DFT results

- BiIr2Sm5 [I4/mcm, No. 140]: r²SCAN, at 300 K with vibrations vibrationally corrected r²SCAN volume at room temperature 27.56 A^3/atom
- Sc4Y2Si6O21 [C2/m, No. 12]: r²SCAN, at 300 K with vibrations vibrationally corrected r²SCAN volume at room temperature 12.07 A^3/atom
- Mn2BaP2 [I4/mmm, No. 139]: r²SCAN, at 300 K with vibrations vibrationally corrected r²SCAN volume at room temperature 21.64 A^3/atom [experimental value: volume = 21.29 Å³/atom (diffraction)]
- Cr2MnS4 [C2/m, No. 12]: r²SCAN, at 300 K with vibrations vibrationally corrected r²SCAN volume at room temperature 17.63 A^3/atom [experimental value: Cr2MnS4 (Fd-3m): volume = 18.45 Å³/atom (diffraction)]
- BaLaCuO2(BO3) [P4bm]: r²SCAN, at 300 K with vibrations vibrationally corrected r²SCAN volume at room temperature 13.16 A^3/atom [experimental value: volume = 12.96 Å³/atom (diffraction)]
- Mo4Co3Si5 [Amm2]: r²SCAN, at 300 K with vibrations vibrationally corrected r²SCAN volume at room temperature 12.28 A^3/atom